DFT results

At the r2SCAN+U level, ThMnRa₂O₆ in Fm3̄m shows a volume of 15.3 Å³ per atom.
According to MACE-MPA-0 (machine-learned potential), CuScO₃ in Pbcm has a volume of 11.1 Å³ per atom.
According to DFT-r2SCAN, Al₂MnSe₃S in P1 has a volume of 24.3 Å³ per atom.
At the r2SCAN+SOC level, Hg₄BeTe₅ in I4̄ shows a volume of 32.1 Å³ per atom.
At the r2SCAN+rVV10 level, C₁₂H₁₆Cl₂N₂O in P1̄ shows a volume of 9.7 Å³ per atom.
At the r2SCAN+rVV10 level, CoLa₆Te₂ in P6̄2m shows a volume of 29.8 Å³ per atom.
According to r2SCAN+U, HfNiCu₂O₆ in R3 has a volume of 10.3 Å³ per atom.
At the DFT-r2SCAN level, zinc blende MgSe shows a volume of 26.2 Å³ per atom.
At the DFT-r2SCAN level, NbIrZn in Cmcm shows a volume of 15.7 Å³ per atom.
At the PET-OMat-S (machine-learned potential) level, AlSr₂O₃H in I4mm (at a pressure of 3 GPa) shows a volume of 12.8 Å³ per atom.
At the r2SCAN+rVV10 level, CdBa₂SbP in P2₁/m shows a volume of 35.4 Å³ per atom.
According to DFT-r2SCAN, Nb2Rh2B3 in Pmm2 has a volume of 11.6 Å³ per atom.
According to DFT-PBEsol, CrSi2 in Fddd has a volume of 11.6 Å³ per atom. Experiment gives CrSi2 (P6422) a volume of 12.02 Å³/atom (diffraction).
According to DFT-r2SCAN, Rh₂NiNa₂Se₆ in C2/m has a volume of 21.6 Å³ per atom.
At the DFT-PBEsol level, TaVN2 in Pmn21 shows a volume of 11.6 Å³ per atom.
According to PET-OMat-S (machine-learned potential), HgMgS₂ in Cm ((001) in-plane biaxial strain of -2%) has a volume of 24.5 Å³ per atom.